[HSE06 with spin–orbit coupling] TlYS2 (R-3m), holes: Seebeck coefficient at 300 K (doping 1e+18 per cm³) = 365 μV/K, Seebeck coefficient at 300 K (doping 1e+19 per cm³) = 179 μV/K, Seebeck coefficient at 300 K (doping 1e+20 per cm³) = 54 μV/K
[r²SCAN+U] Ba3MnPu2O9 (P321): mean Bader basin volume (Ba) = 23.4 Å³, mean Bader basin volume (Mn) = 8.9 Å³, mean Bader basin volume (Pu) = 14.3 Å³, mean Bader basin volume (O) = 13.9 Å³
[PET-OMat-S (machine-learned potential)] DyCuP₂ (I4̄m2): bulk modulus = 100 GPa
[r²SCAN+rVV10] LaYSbAs (R3m): shear modulus = 41.7 GPa, Young's modulus = 104 GPa, Poisson ratio = 0.25, density = 5.99 g/cm³, hydrostatic bulk modulus = 68.4 GPa, universal anisotropy index = 0.99
[r2SCAN] AgCuZnF₆ (P3̄1c): electron mass (in the ab plane) = 9.1 m_e
[PBEsol] Sc₃IrO₆ (R3̄), neutral Sc-site vacancy, 40-atom cell (remark: doubtful: two programs disagree under PBEsol): net spin moment of the cell = 3 μB
[an optimally tuned hybrid with spin-orbit coupling] matlockite-type bismuthyl iodide, on the r2SCAN+rVV10 structure: calculated least direct gap = 2.40 eV [experimental value: smallest direct gap = 1.94 eV (298 K, optical absorption)]
[r²SCAN+rVV10] rocksalt lanthanum monoantimonide (Fm3̄m): zero point swelling = 0.24 % of volume, volume at 300 K = 35.15 Å³/atom, density at 300 K = 6.16 g/cm³, static bulk modulus = 57 GPa, bulk modulus at 0 K = 57 GPa, bulk modulus at 300 K = 55 GPa [experimental value: volume = 33.93 Å³/atom (diffraction), bulk modulus = 71.5 GPa]
[r2SCAN] α-cristobalite GeO2 (P41212): electronic permittivity = 2.78, ionic permittivity = 2.56, refractive index = 1.67, birefringence = 0.005, reflectance below the gap = 0.063, electronic polarisability = 3.92 Å³ per formula unit [experimental value: GeO2 (P42/mnm): electronic permittivity = 4.4 (along c); GeO2 (hexagonal, P3121): size of the birefringence = 0.04; GeO2 (quartz, P3121): refractive index = 1.735]
[r2SCAN] a-SiO₂, Ag at an interstitial site, mean over sites, Fermi level at the valence band's top, against fcc Ag (remark: the same calculation in HSE06 failed its lab check; a learned potential made the glass; only 2 of 6 sites gave a value; a lower structure may be missing): formation energy (charge +2) = -0.47 eV
[HSE06] Ni₈Pt (I4/mmm): calculated band gap = 0.0 eV
[HSE06] lithium sulfocyanate(111) surface (Pnma), outermost layer S (out of LiS), subsurface LiN, S, C, C and LiN, from the bulk band edges: surface electron affinity = 1.8 eV
[r2SCAN] Cs2CuPdO4 (Amm2): energy above hull = 51 meV/atom, cohesive energy = 3.61 eV/atom, density = 4.49 g/cm³
[r2SCAN] Zr2S (Pnnm): highest phonon frequency = 337 cm-1, mean phonon frequency = 202 cm-1, Debye temperature of the mean phonon frequency = 388 K, widest phonon gap = 29 cm-1, zero point energy = 37.6 meV/atom, isochoric specific heat at 298 K = 0.320 J/(g K)
[PBEsol] KInCl₂ (R3̄m): lowest optical phonon at the zone centre (negative if imaginary) = -62.55 cm⁻¹
[HSE06] HfMn₃P₂ (I4mm) (remark: doubtful): formation energy = -0.6 eV per atom
[r²SCAN with hybrid band edges] amorphous Hf0.8Ti0.2O2 on GaN (remark: a learned potential made the glass): hole barrier = 1.183 eV
[HSE03] MoNiAl₂ (Fm3̄m), +3% biaxial strain in the (001) plane, other dimensions held: calculated band gap = 0.0 eV
[r²SCAN+rVV10] Fe2P-type Pd₂Si(101̄0)/cubic ZnSe(110) junction: shortest distance across = 2.38 Å, interface dipole = -0.0868 eV
[r2SCAN] DyGa (Cmcm): rms displacement along one axis at 298 K (Dy) = 0.086 Å, rms displacement along one axis at 298 K (Ga) = 0.088 Å
[r²SCAN+rVV10] CsPtO₂ (Cmcm): formation energy = -1.1 eV per atom
[r²SCAN+rVV10] ordered Mg₀.₅Cd₀.₅Se (Pc): rms displacement along one axis at 298 K (Mg) = 0.142 Å, rms displacement along one axis at 298 K (Cd) = 0.149 Å, rms displacement along one axis at 298 K (Se) = 0.132 Å
[r2SCAN] Sr3Pd2Cu4 (C2/m): mean Bader basin volume (Sr) = 19.4 Å³, mean Bader basin volume (Pd) = 28.3 Å³, mean Bader basin volume (Cu) = 21.7 Å³
[HSE06 with spin–orbit coupling] Ca3GeO (Pnma), holes: highest power factor over relaxation time (600 K) = 21 ×10¹⁰ W/(m K² s), highest power factor over relaxation time (900 K) = 40 ×10¹⁰ W/(m K² s)